Crystal; Space group; System; Functional; Result
Si2CSn; Fmm2, #42; +1.5% (010) biaxial strain; HISS; calculated band-gap energy 0.7 eV
Sr2Si5N8; Pnma; -; an estimate of Ce³⁺'s light (r²SCAN+U ΔSCF and a learned potential's force constants, scaled to measurement); predicted energy of the 5d–4f luminescence of Ce³⁺ 2.45 eV
Fm-3m Al(111) on Pnma BaCu2S2(001), fit 2; -; -; r²SCAN+rVV10; "shortest interatomic distance across the interface 2.33 Å; interface dipole potential step ΔV -0.815 eV"
TaRh2Cu; Pmmm; -; DFT (PBEsol); minimum optical phonon frequency ω_min at the Γ point (imaginary modes negative) 117.0 cm⁻¹